## RbSCN [#129]
r²SCAN+rVV10 results
theoretical band gap: 4.52 eV

## TiP-type ZrAs
r²SCAN results
theoretical band gap: 0.00 eV
measured: band gap = 0 eV (metallic, no gap)

## HgNbO₃ [#147]
G0W0 with spin-orbit coupling results
theoretical band gap: 3.75 eV

## Sr5Hg7Ti12O36 [Imm2]
HSE06 results
theoretical band gap: 3.40 eV

## BiAl₂Se₄ [#126]
HSE06 results
theoretical band gap: 3.02 eV

## Zn₂SiSe₄ [#82]
HSE06 results
theoretical band gap: 2.77 eV

## KNbB₂O₆ [#31]
HSE06 results
theoretical band gap: 5.05 eV

## BiInTe₃ [#160]
HSE06 results
theoretical band gap: 0.52 eV

## La2ScInO6 [P21/c], +2.4% biaxial strain in the (001) plane, other dimensions held
vdW-DF-C09 results
theoretical band gap: 3.91 eV

## 2H-ZnS, +3% (0001) biaxial strain
r²SCAN+D3(BJ) results
theoretical band gap: 2.67 eV
measured: unstrained ZnS (2H, P63mc): band gap = 3.91 eV (2 K, gap at Gamma)

## rock salt BaS [#225], -0.75% (111) biaxial strain
GW (G0W0@PBE) results
theoretical band gap: 3.42 eV
measured: unstrained BaS (NaCl type, Fm-3m): band gap = 3.81 eV (single crystal, 2 K, indirect, X conduction band to Γ valence band)

## KSbTe₂ [#15]
HSE06 results
theoretical band gap: 1.35 eV